Computed values

Task: estimate the DFT-PBEsol result for MgPb₄S₄Se in R3m.
Answer: mean atomic volume 24.6 Å3/atom

Task: estimate the r²SCAN+U result for Sr2YMnO5 in P-421m.
Answer: mean atomic volume 14.0 Å3/atom

Q: What does DFT-PBEsol give for alpha-NaFeO2 in R-3m (remark: not the ground state)?
A: The mean atomic volume is 10.5 Å3/atom.
As measured, NaFeO2 (Pna21) has a volume of 13.60 Å³/atom (diffraction).

Task: estimate the r²SCAN+rVV10 result for IrS₂ in P1̄.
Answer: mean atomic volume 17.7 Å3/atom
Experiment gives IrS2 (Pnma) a volume of 16.54 Å³/atom (diffraction).

Q: What does DFT (LDA) give for Ti₂NbVSi₄ in Pmmm?
A: The mean atomic volume is 13.9 Å3/atom.

Q: What does r²SCAN+rVV10 give for FeTiTe in F4̄3m?
A: The mean atomic volume is 16.5 Å3/atom.

Q: What does DFT-r2SCAN give for Fe₈Ni in I4/mmm?
A: The mean atomic volume is 11.6 Å3/atom.

Task: estimate the DFT-r2SCAN result for AgPtInO₄ in Imma.
Answer: mean atomic volume 13.5 Å3/atom

Task: estimate the SCAN result for LaPbSbO6 in P312.
Answer: mean atomic volume 14.9 Å3/atom

Q: What does DFT-r2SCAN give for ScWC2 in P63/mmc?
A: The mean atomic volume is 11.1 Å3/atom.

Q: What does PBE+D3 give for NaB₃O₅ in P2₁/c?
A: The mean atomic volume is 11.2 Å3/atom.
Measurements on it find a volume of 11.12 Å³/atom (diffraction).

Task: estimate the DFT-PBEsol result for Ti2Fe in Fd-3m.
Answer: mean atomic volume 14.1 Å3/atom